According to r²SCAN, Li2Y2Ge3 (Cmcm) has a plasma energy ħω_p of 2.24 eV, an RMS Fermi velocity of 4.19 ×10⁵ m/s, a λ × ρ_0 of 44.4 ×10⁻¹⁶ Ω m², a lowest free-carrier plasma energy of 1.42 eV, a Drude plasma energy (maximum over directions) of 2.62 eV and a figure of merit ρλ along the optimal transport axis of 32.5 ×10⁻¹⁶ Ω m².

At the BLYP level, wurtzite zinc oxide (P6_3mc) (+1.5% shear strain between [1-100] and [11-20]) shows a frequency of the lowest Γ-point optical mode (negative values denote imaginary frequencies) of 79.09 cm^-1.

According to r²SCAN+rVV10, Ba3Ta2Se8 (P2) has a V/N of 28.2 A^3/atom.

At the HSE06+SOC level, InO (indium monoxide) (I4/mmm) shows an intrinsic σ/τ at 900 K of 0.00028 ×10¹⁸ per Ω m s.

According to r²SCAN with HSE06 band edges, the point defect Pr_Ca in Ca3AlN3 (P2_1/c) (site 4e at 0.08 0.14 0.15, in the growth that favours it most) (remark: further charges may be stable) has an E_f(q = +1, E_F = E_VBM) of -1.43 eV and an E_f(q = -1, E_F = E_VBM) of 5.57 eV.

At the r²SCAN level, MgZn2P2 (P-3m1) shows an effective mass of holes in the a–b plane of 0.77 m₀ and a hole mass parallel to the c-axis of 0.89 m₀.

At the HSE06 with r²SCAN's spin-orbit shift level, 1L-Mg(OH)2/1L-WSSe shows a calculated band gap E_g of WSSe of 1.90 eV and a calculated band gap E_g of Mg(OH)2 of 4.69 eV.

According to r²SCAN, La3Ta2N5Se2 (I4/mmm) has a principal EFG component V_zz at the Ta site of 36.7 ×10²¹ V/m², an EFG asymmetry (Ta) of 0.00, a magnitude of C_Q(Ta) of 2816 MHz, a highest-frequency Ta NQR line of 604 MHz, a principal EFG component V_zz at the Se site of 6.68 ×10²¹ V/m² and an EFG asymmetry (Se) of 0.00.

At the r²SCAN+D4 level, Cd2Al2Te5 (P-3m1) shows a calculated direct band gap of 0.64 eV.

At the r²SCAN level, Rb2WOCl5 (I4mm) (+1.5% uniaxial strain along [001], other dimensions held) shows a DOS within ~0.2 eV of E_F of 0.447 states/eV per atom, a strain energy of 0.396 meV per atom and a uniaxial stress σ (positive in tension) of 0.316 GPa.

According to r²SCAN+SOC, electrons in Cu2HgSnTe3S (Cm) (remark: The undoped crystal's own electrons and holes change the coefficient by 10 μV/K or more up to 10¹⁹ per cm³ at 300 K, up to 10¹⁹ at 600 K and up to 10²⁰ at 900 K, and the second set's often at heavier doping and lower temperature too. Those values, of which some even have their sign reversed, hang on the overlap, and on giving electrons and holes the same relaxation time. r2SCAN can close a real gap. HSE06 gives these bands a gap of 0.25 eV) has a maximum PF/τ at room temperature of 2.5 ×10¹⁰ W/(m K² s), a maximum PF/τ at 600 K of 9.1 ×10¹⁰ W/(m K² s) and a maximum PF/τ at 900 K of 17 ×10¹⁰ W/(m K² s).

At the HSE level, Mn2FeGe (F-43m) shows a calculated band gap of 0.00 eV.

At the HSE06+SOC level, MgOs3B4 (Cmcm) shows an intrinsic σ/τ at room temperature of 280 ×10¹⁸ per Ω m s, an intrinsic σ/τ at 600 K of 270 ×10¹⁸ per Ω m s and an intrinsic σ/τ at 900 K of 260 ×10¹⁸ per Ω m s.

In the lab, LiSi2N3 (Cmc21) shows a band gap of 6.4 eV (powder). At the G0W0@r²SCAN level, LiSi2N3 (Cmc2_1) shows a calculated G0W0 band gap of 7.43 eV.

At the LDA level, Hf4S4Se3Te (P3m1) shows a V/N of 22.5 A^3/atom.

According to r²SCAN, Ag3(PO4)2 (P21/c) has an Ag 4d orbital occupancy per atom of 9.4, a centre of gravity of the occupied Ag 4d states with respect to the top of the valence band of -2.79 eV, a P 3p orbital occupancy per atom of 1.0, a centre of gravity of the occupied P 3p states with respect to the top of the valence band of -5.66 eV, an O 2p orbital occupancy per atom of 5.0 and a centre of gravity of the occupied O 2p states with respect to the top of the valence band of -3.69 eV.

At the r²SCAN level, VMnRuAl (P4mm) shows a V 3d orbital occupancy per atom of 3.8, a centroid of the occupied V 3d PDOS (E_F = 0) of -2.46 eV, a Mn 3d orbital occupancy per atom of 5.7, a centroid of the occupied Mn 3d PDOS (E_F = 0) of -3.03 eV, a Ru 4d orbital occupancy per atom of 7.5 and a centroid of the occupied Ru 4d PDOS (E_F = 0) of -3.13 eV.

At the LDA level, C6H7NO3 (P2_1/m) (at 3 GPa) shows a calculated direct band gap of 3.024 eV.

According to r²SCAN, ZrAsO4 (Cm) (at 300 K) has a median MFP of heat-carrying phonons of 25 nm, a median v_g (heat carriers) of 2.8 km/s and a median relaxation time of heat-carrying phonons of 7.8 ps.

At the r²SCAN level, Ca2Pt3Si5 (Ibam) shows a Fermi-level density of states g(E_F) in the presence of SOC of 0.27 per eV per atom and an E_coh with spin-orbit coupling of 5.16 eV per atom.

According to r²SCAN+rVV10, PtPd2Te3Se3 (R3) has an a-axis length of 6.773 Å, a unit-cell edge length c of 15.14 Å, a crystallographic density D_x of 8.511 g/cm3 and a mean nearest-neighbour distance of 2.607 Å.

At the r²SCAN level, AuSbS (P2_13) shows a plasma energy ħω_p of 3.03 eV, an RMS Fermi velocity of 3.49 ×10⁵ m/s and a λ × ρ_0 of 21.1 ×10⁻¹⁶ Ω m².

According to r²SCAN+rVV10, LiCuPa2Se6 (P1) has a Cu 3d orbital occupancy per atom of 9.7, a centre of gravity of the occupied Cu 3d states with respect to the top of the valence band of -1.73 eV, a Pa 6d orbital occupancy per atom of 2.8, a Pa 5f orbital occupancy per atom of 1.7, a centre of gravity of the occupied Pa 5f states with respect to the top of the valence band of -1.21 eV and a Se 4p orbital occupancy per atom of 4.4.

At the HSE level, Cu2InAlS4 (I-42m) (-4.5% uniaxial strain along [001], other dimensions held) shows a frequency of the lowest Γ-point optical mode (negative values denote imaginary frequencies) of 70.19 cm^-1.